DFT results

Crystal; Symmetry; Case; Method; Result; measured
C16H21NO2; #4; -; HSE06; "calculated direct band gap 4.97 eV; calculated band gap with SOC 4.88 eV"; -
P4S5; #19; -; HSE06; calculated direct band gap 3.31 eV; -
mixed-valence perovskite AuCsI3; -; on the r2SCAN+rVV10 structure; G₀W₀@r2SCAN, plus r2SCAN's shift by spin-orbit coupling; calculated direct band gap 0.87 eV; band gap 1.06 eV (powder, optical absorption edge)
CsAlThS4; P21/m; -; HSE06; "calculated direct band gap 3.44 eV; calculated band gap with SOC 3.23 eV; calculated min. direct gap (incl. SOC) 3.44 eV"; -